Reported measurements

## EuO (Fm-3m, Z = 4, slightly Eu-rich, nearly stoichiometric, X-ray powder diffraction)
Experimental results
unit cell volume: 136 Å³

## Ca3Ga2Ge3O12 (Ia-3d, 160 atoms per cell, 300 K, diffraction)
Experimental results
unit cell volume: 1841 Å³

## SnI4 (cP40, Pa-3, 40 atoms per cell)
Experimental results
unit cell volume: 1847 Å³

## PuAs (NaCl type, Fm-3m, 8 atoms per cell, X-ray diffraction)
Experimental results
unit cell volume: 200.7 Å³

## YbNi2Ge2 (CeAl2Ga2 type, I4/mmm, Z = 2)
Experimental results
unit cell volume: 155.8 Å³

## PtTl (B35, P6/mmm, 6 atoms per cell)
Experimental results
unit cell volume: 126.5 Å³

## C2H8Br2CdN4S2 (Pnma, Z = 4, single crystal, 293 K, single-crystal X-ray diffraction)
Experimental results
unit cell volume: 1059 Å³

## ZrCd (B11, P4/nmm, 4 atoms per cell)
Experimental results
unit cell volume: 85.39 Å³

## LuCuSi (P63/mmc, Z = 2, diffraction)
Experimental results
unit cell volume: 104 Å³

## TiFe6Ge6 (Fe3Mn4Ge6 type, P6/mmm, 13 atoms per cell, polycrystal, X-ray diffraction)
Experimental results
unit cell volume: 175.1 Å³

## AlP (F-43m, 8 atoms per cell, 300 K)
Experimental results
unit cell volume: 162 Å³

## GdNi3Al9 (R32, hexagonal axes, Z = 6, single crystal, single-crystal X-ray diffraction)
Experimental results
unit cell volume: 1268 Å³